Calculated properties

formula & symmetry & case & measured & theory & remark & result \\
\hline
VIr8 & I4/mmm & - & - & r²SCAN & - & B_0 363 GPa \\
AlGaRh2Mg4 & P-6m2, No. 187 & - & - & r²SCAN & - & reflectance at a wavelength of 450 nm 55 %; reflectance at a wavelength of 550 nm 55 %; reflectance at a wavelength of 633 nm 51 %; reflectance at a wavelength of 650 nm 52 % \\
TiRhAg2 & I4/mmm & - & - & PBEsol & - & minimum optical phonon frequency ω_min at the Γ point (imaginary modes negative) 76.09 cm⁻¹ \\
Ru3W & P-6m2, No. 187 & - & - & r²SCAN & - & rms atomic displacement of tungsten per Cartesian direction at 0 K 0.028 Å; rms atomic displacement of ruthenium per Cartesian direction at 0 K 0.032 Å \\
1T-PdSe2 & - & +2.25% shear strain between [0001] and [1-100] & unstrained PdSe2 (orthorhombic puckered pentagonal layered, Pbca): highest zone-centre phonon = 271.5 cm⁻¹ (300 K, Raman) & HSE06 & without LO-TO splitting & highest optical phonon frequency at Γ 248 cm⁻¹ \\
Ni2V3N & P4_132, No. 213 & - & - & r²SCAN & - & atomic volume 10.7 A^3/atom \\
La6Ir2SeS3 & C2/m & - & - & r2SCAN+rVV10 & - & unscreened free-carrier plasma energy ħω_p 2.17 eV; lowest bare plasma energy over all polarisations 1.66 eV; energy of the lowest plasmon mode 11.75 eV; percentage of solar radiation absorbed by an opaque slab 62 %; visible light transmission (VLT) through a 10 nm film 60 %; spectral extent of optical hyperbolicity 0.00 eV \\
Sc4NO3 & Pm-3m, No. 221 & - & - & SevenNet-l3i5 (machine-learned potential) & - & minimum optical phonon frequency ω_min at the Γ point (imaginary modes negative) 175.5 cm⁻¹ \\